Computed values

PBEsol predicts that CaWO4 [I41/a] (shear strain of +0.75% between the [001] and [110] directions) has a theoretical E_gap of 4.09 eV.
a Pourbaix diagram (r2SCAN, with tabulated energies of ions and oxides) gives MoZn7 [Fm-3m] (pH: 7) a Gibbs free energy relative to the stable Pourbaix phases at 0 V and pH 7 of 0.98 eV/atom, a proportion of atoms other than O and H forming aqueous or gaseous species at 0 V and pH 7 of 79 % and a Pilling–Bedworth ratio for the O-containing solids formed at pH 7 and 0 V of 0.4.
r²SCAN predicts that Zr3Ru2IrGa3 [P-62m] has a plasma frequency of 3.40 eV, an rms electron group velocity at EF of 3.53 ×10⁵ m/s, a λ × ρ0 of 16.1 ×10⁻¹⁶ Ω m², a smallest principal plasma frequency of 2.94 eV, a largest principal value of ωp of 4.18 eV and a resistivity scaling figure of merit ρλ for the best axis of 11.1 ×10⁻¹⁶ Ω m².
r²SCAN predicts that CsSi(P2O7)F [P21] has a mean phonon frequency ⟨ω⟩ for Cs atoms of 58 cm-1, a mean phonon frequency ⟨ω⟩ for Si atoms of 513 cm-1, a mean phonon frequency ⟨ω⟩ for P atoms of 658 cm-1, a mean phonon frequency ⟨ω⟩ for O atoms of 560 cm-1 and a mean phonon frequency ⟨ω⟩ for F atoms of 358 cm-1.
r²SCAN gives HfMnAu4 [P4/mmm] a volume of 17.7 Å³/atom.
r²SCAN gives La2Zn3Si6 [Cmcm] a bare intraband plasma frequency ħω_p of 2.42 eV, a minimum unscreened plasma energy over polarizations of 1.59 eV, a lowest plasmon frequency of 14.72 eV, a total solar absorptance of an opaque surface of 48 %, a VLT (10 nm film) of 16 % and a spectral width of the indefinite-permittivity range of 0.00 eV.
r2SCAN+rVV10 gives Cs2CuCdBr5 [Cmc21] a convex hull distance ΔE_hull of 46 meV per atom, a cohesive energy Ec of 2.93 eV/atom and a mass density of 4.50 g cm⁻³.
r²SCAN predicts that LaRh3Sn2 [Imma] has a shortest Rh–Sn distance of 2.63 angstrom and a shortest La–Rh distance of 3.30 angstrom.
HSE06 with spin–orbit coupling predicts that hole transport in 1T-ZrS2 [P-3m1] has a thermoelectric power at 600 K and a carrier density of 1e+18 cm⁻³ of 638 μV/K, a thermoelectric power at 600 K and a carrier density of 1e+19 cm⁻³ of 440 μV/K, a thermoelectric power at 600 K and a carrier density of 1e+20 cm⁻³ of 243 μV/K and a thermoelectric power at 600 K and a carrier density of 1e+21 cm⁻³ of 88 μV/K.
r²SCAN predicts that BaZn6Si2 [P4/mmm] has a lattice parameter a of 4.166 angstrom and a lattice parameter c of 9.316 angstrom.
r2SCAN with HSE06 band edges predicts that Pr substituting for Sn in BeSnP2 [I-42d] (growth conditions giving the lowest defect formation energy) (remark: further charges may be stable) has a formation energy at the VBM for charge state 0 of 2.93 eV and a formation energy at the VBM for charge state -1 of 3.23 eV.
PET-OMAD-S (machine-learned potential) gives tetragonal CaTiO3 [I4/mcm] (+2.4% uniaxial strain along [100]) a volume of 11.2 Å³/atom. As measured, unstrained CaTiO3 (I4/mcm) has a volume of 11.76 Å³/atom (298 K, diffraction).
r²SCAN gives Rb4(O2)3 [Fdd2] a normalized volume derivative of the magnetic moment, (V/M)(dM/dV) of 0.06 and a bulk modulus −V(∂P/∂V) of 26.3 GPa.
HSE06 gives Ca2Bi10O17 [P1] a theoretical band gap energy Eg of the free-standing monolayer of 3.90 eV.
BEEF-vdW predicts that La2Ni2O7 [Fd-3m] has a Hill-averaged Poisson ratio of 0.306, an aggregate compressional wave velocity VP of 6.247 km/s, a S-wave velocity of the polycrystalline material of 3.305 km/s and a Debye characteristic temperature from elastic data of 472.1 K.
r2SCAN+D3(BJ) predicts that a freestanding sheet of NbMo2SSe5 [Cm] (1L nanosheet) has a cleavage energy Ecl of 0.48 J/m2.
r²SCAN predicts that Pu2P3N7 [P21212] has a valence-band effective DOS at 300 K of 7e+20 per cm³, an energy separation to the next valence band of the same spin of 0.00 eV and a magnitude of the VBM offset between spin channels of 2.17 eV.
r²SCAN predicts that LaCu3 [Pnma] has a CIELAB lightness L* of 81, a CIELAB a* (+ red, − green) of 1 and a CIE 1976 b* coordinate of 9.
r²SCAN gives LaTi2Ga4 [I4/mmm] an average Bader volume of La of 21.6 Å³, an average Bader volume of Ti of 13.3 Å³ and an average Bader volume of Ga of 20.9 Å³.
evGW0 from r2SCAN gives Sr3GeN3 [R-3] an evGW0 direct band gap of 1.28 eV.
r2SCAN+U predicts that Mg2FeNbO6 [R3] (temperature: 300 K) has an ω at 50% κph accumulation (100 nm grains) of 104 cm-1 and an ω at 90% κph accumulation (100 nm grains) of 239 cm-1.
r2SCAN+rVV10 gives C4H14F4N2O2V [P-1] a volume of 7.5 Å³/atom. Experiment gives it a volume of 8.00 Å³/atom (125 K, diffraction).
AM05 predicts that Sn4Ta4TeSe3 [I4mm] (-1% biaxial strain in the (001) plane) has a mean density of states in a window of roughly ±0.4 eV centred on EF of 0.470 states/eV per atom.
r²SCAN gives Li4ScOsO6 [C2] a site-averaged Os spin moment (incl. induced contributions) of 3 μB.
r²SCAN predicts that Cu5MoO4 [P21/c] has a formation energy of -0.95 eV/atom.
r²SCAN predicts that YS2 [C2/m] (temperature: 300 K) has an ω at 50% κph accumulation (100 nm grains) of 87 cm-1 and an ω at 90% κph accumulation (100 nm grains) of 181 cm-1.
r²SCAN gives Rb2KF6 [Pm] a valence-band effective DOS at 300 K of 2.3e+21 per cm³, an energy separation to the next valence band of the same spin of 0.00 eV and a magnitude of the VBM offset between spin channels of 0.01 eV.
HSE06 predicts that Cd2Hg2STe3 [P3m1] (ε_biax = -0.5% in the (0001) plane) has a volume of 32.7 Å³/atom.
SCAN predicts that LuSeH [P-6m2] has a median optical excitation energy of 5.641 eV.
r²SCAN gives Sr3Pt4Al4 [Cmcm] an ε2 at 3 eV excluding the intraband (Drude) term of 7.7 and an ε2 at 5 eV excluding the intraband (Drude) term of 4.8.
r²SCAN predicts that an isolated Au impurity in 211 MAX phase Ti2AlC (remark: it replaces Al) has a heat of solution ΔH_sol at the solubility limit of 0.36 eV and a volume change ΔV of -0.8 Å³ per solute atom.
r2SCAN+rVV10 predicts that TlCeCdTe3 [Cmcm] has a convex hull distance ΔE_hull of 16 meV per atom, a cohesive energy Ec of 3.58 eV/atom, a mass density of 6.77 g cm⁻³ and a formation energy per atom including spin-orbit coupling of -0.956 eV/atom.